Calculated properties

r2SCAN gives Nd3NiGaSe7 (space group P63, #173) a mean atoms-in-molecules (AIM) basin volume for Nd of 19.8 Å3, a mean atoms-in-molecules (AIM) basin volume for Ni of 11.9 Å3, a mean atoms-in-molecules (AIM) basin volume for Ga of 13.4 Å3 and a mean atoms-in-molecules (AIM) basin volume for Se of 30.4 Å3.
HSE06 + SOC gives half-Heusler titanium nickel stannide an intrinsic Seebeck coefficient at 300 K of -385 uV/K, an intrinsic Seebeck coefficient at 600 K of -174 uV/K and an intrinsic Seebeck coefficient at 900 K of -111 uV/K.
r2SCAN gives Rh-site Y in A15 Cr3Rh (space group Pm-3n, #223) (Y doping level: 25%) a unit-cell parameter a of 4.700 Å, a mean dopant–neighbour distance over the 12 closest atoms of 2.800 Å and an atomic volume change ΔΩ/Ω0 of 7.138 %.
HSE06 gives MoGaAs (space group P4/nmm, #129) (remark: doubtful: it includes the strain energy of another functional's geometry) a formation energy per atom of -0.31 eV atom⁻¹.
optPBE-vdW gives a (11-20) slab of BaPdP (space group P-6m2, #187) (4.2-Å-thick slab) (remark: doubtful) a density of states within about 0.2 eV of the Fermi energy of 1.071 states/eV per atom.
When SrZrO3 (orthorhombic perovskite, Pnma) is measured, the formation enthalpy is -1768 kJ/mol (powder, 298.15 K, emf third-law analysis combined with binary oxide data). r²SCAN+rVV10 gives strontium zirconium trioxide (SrZrO3) (space group P63/mmc, #194) a formation energy per atom of -3.53 eV atom⁻¹.
MACE-MPA-0 (machine-learned potential) gives VFeRhPt (space group Pmmm, #47) (6 GPa) a volume of 13.3 Å³/atom.
TASK gives In3Al2N3P2 (space group R3m, #160) (same cell size and shape as Ga3Al2N3P2) a density of states within about 0.2 eV of the Fermi energy of 0.061 states/eV per atom.